Calculated properties

Formula, Symmetry, expt., Theory, Result
rhombohedral ordered Ba2AsBr0.75Cl0.25, "R-3m, rhombohedral", -, r2SCAN+rVV10, mean electron mass 0.47 electron masses
B1 sodium bromide, -, band gap = 7.1 eV, SCAN, theoretical band gap 5.00 eV